DFT results

r²SCAN with the coupling to phonons gives tetragonal MoZn<sub>3</sub> in I4/mmm, tetragonal (spin-orbit: if heavy) a Sommerfeld coefficient γ in r2SCAN, with any correction for spin-orbit coupling of 5.51 mJ/(mol K²).
DFT-r2SCAN gives monoclinic La<sub>3</sub>Ti<sub>2</sub>Ge<sub>4</sub>N<sub>11</sub>(010) in Pc, monoclinic a surface energy of 1.75 J/m².
DFT (LDA) gives rhombohedral Sn<sub>9</sub>Si in R3m, rhombohedral ((0001)-plane biaxial strain: +2%) a density of states within about 0.2 eV of the Fermi level of 0.081 states/eV per atom, an energy relative to the unstrained cell of 7.783 meV/atom and a mean in-plane stress, positive in tension of 1.841 GPa.
PBEsol+DMFT at 600 K with a fixed double counting, paramagnetic gives tetragonal TiMo<sub>2</sub>Mn<sub>2</sub>Ru<sub>4</sub>Zn<sub>2</sub>Sb in I4/mmm, tetragonal (double counting: fixed, bands: pbesol, kelvin: 600) a paramagnet's gap by DMFT of 0.0 eV, a mass enhancement by DMFT of 1.63, an electronic heat capacity coefficient γ by DMFT, per formula unit of 18.6 mJ/(mol K²), a paramagnet's largest lasting local moment along one axis by DMFT of 0.71 μB and a largest instantaneous local moment along one axis by DMFT of 2.21 μB.
r²SCAN+rVV10 gives K2Sr3Br8 in C2/m an electron density of states mass of 0.40 m_e, an effective density of conduction states at 300 K of 6.4e+18 per cm³, a distance to the next conduction band of 0.68 eV, a hole mass of 8.6 m_e, a hole density of states mass of 13 m_e and an effective density of valence states at 300 K of 1.2e+21 per cm³.
r²SCAN with spin–orbit coupling gives holes in ZnWO4 in P2/c a Seebeck coefficient at 300 K (doping 1e+18 per cm³) of 735 μV/K, a Seebeck coefficient at 300 K (doping 1e+19 per cm³) of 537 μV/K, a Seebeck coefficient at 300 K (doping 1e+20 per cm³) of 341 μV/K and a Seebeck coefficient at 300 K (doping 1e+21 per cm³) of 158 μV/K.
HISS predicts that a silver atom occupying an indium lattice site (Ag<sub>In</sub>) in cubic Rh<sub>7</sub>In in Fm-3m, cubic (on 1 of 4 sublattice sites) has a density of states within about 0.4 eV of the Fermi level of 0.658 states/eV per atom.
r²SCAN+rVV10 gives orthorhombic Cs<sub>3</sub>GaTe<sub>4</sub> in Imm2, orthorhombic a mean Bader basin volume (Cs) of 42.2 Å³, a mean Bader basin volume (Ga) of 17.3 Å³ and a mean Bader basin volume (Te) of 53.7 Å³.
r²SCAN+rVV10 predicts that Rb2NiSb2 in Cmcm has a distance to the next valence band of 0.26 eV.
DFT-r2SCAN gives monoclinic BaMg<sub>2</sub>As<sub>2</sub> in C2/m, monoclinic a bulk modulus of 50 GPa.
DFT-r2SCAN predicts that monoclinic Ca<sub>2</sub>Ta<sub>2</sub>O<sub>7</sub> in P2<sub>1</sub>, monoclinic has a density of 6.55 g/cm³, an energy above competing phases of -8 meV/atom and a cohesive energy of 6.94 eV/atom.
r²SCAN+rVV10 predicts that monoclinic CuAlTe<sub>2</sub> in Pm, monoclinic has a mean phonon frequency (Cu) of 100 cm-1, a mean phonon frequency (Al) of 267 cm-1 and a mean phonon frequency (Te) of 101 cm-1.
r²SCAN+rVV10 predicts that SnO in Pmn21 has a computed band gap of 1.66 eV. In experiments on SnO (P4/nmm), the band gap is 0.7 eV.
DFT-r2SCAN predicts that tetragonal Li<sub>6</sub>NI<sub>2</sub>Br in I4/m, tetragonal has a r2SCAN gap without the coupling of 3.07 eV.
SevenNet-0 (machine-learned potential) gives monoclinic K<sub>2</sub>IrBr<sub>6</sub> in C2/m, monoclinic (remark: without LO-TO splitting) a top optical phonon of 192 cm⁻¹. In the lab, K2IrBr6 (Fm-3m) shows a highest zone-centre phonon of 233 cm⁻¹ (295 K, infrared spectroscopy).
HSE06 with spin–orbit coupling predicts that holes in Al2Si4O10(O2) in P-1 (remark: The holes are so heavy that they may hop rather than move in bands, which the calculation assumes) has a Seebeck coefficient at 600 K (doping 1e+18 per cm³) of 784 μV/K, a Seebeck coefficient at 600 K (doping 1e+19 per cm³) of 585 μV/K, a Seebeck coefficient at 600 K (doping 1e+20 per cm³) of 386 μV/K and a Seebeck coefficient at 600 K (doping 1e+21 per cm³) of 178 μV/K.
DFT (LDA) gives hexagonal Co<sub>3</sub>Ni in P-6m2, hexagonal ((0001)-plane biaxial strain: +0.5%) a net moment of 1.31 μB per atom.
DFT-r2SCAN gives IrInSn in F-43m an elastic constant (C11) of 174 GPa, an elastic constant (C12) of 103 GPa and an elastic constant (C44) of 39.0 GPa.
DFT-HSE06 predicts that monoclinic Na<sub>2</sub>Ni<sub>2</sub>B<sub>12</sub>O<sub>21</sub> in C2/c, monoclinic has a sizes of the largest moments within atomic spheres (Ni) of 1.72 μB.
DFT-r2SCAN gives CsRuV2O8 in C2/m an energy above hull of 9 meV/atom, a cohesive energy of 5.35 eV/atom and a density of 3.67 g/cm³.
DFT-r2SCAN gives rhombohedral MnF<sub>3</sub> in R-3c, rhombohedral a computed band gap of 0.00 eV.
DFT-HSE06 gives rhombohedral ZrSe<sub>2</sub> in R-3m, rhombohedral an electronic permittivity of 9.04, a refractive index of 3.01, a birefringence of 1.011, a reflectance below the gap of 0.251 and an electronic polarisability of 13.7 Å³ per formula unit.
DFT-r2SCAN predicts that CuAg2Au in P4mm has an absorption of a small sphere in water (400 to 700 nm) of 35 μm²/μm³ and an absorption of a small sphere in water (700 to 1350 nm) of 0.72 μm²/μm³.
DFT-r2SCAN predicts that a (110) film of Au2Al (about 8 Å thick, with In for the outermost Al) has a computed band gap of 0.00 eV.